cubic Li2S (at 15 gigapascals) was studied in HSE06@PBE, where its calculated E_g equals 4.1 eV.
Within DD-r²SCANH with spin-orbit coupling, CsBr4Cl (Cmcm) is found to have a calculated E_g of 4.0 eV.
VCl3 (C2/c) was studied in r²SCAN+U, where its calculated E_g equals 1.6 eV. In the lab, VCl3 (R-3) shows a band gap of 2.08 eV (film, 1 layer, 4.3 K, scanning tunnelling spectroscopy).
ZnHfN2 (P3m1) was studied in r2SCAN, where its calculated E_g equals 2.6 eV.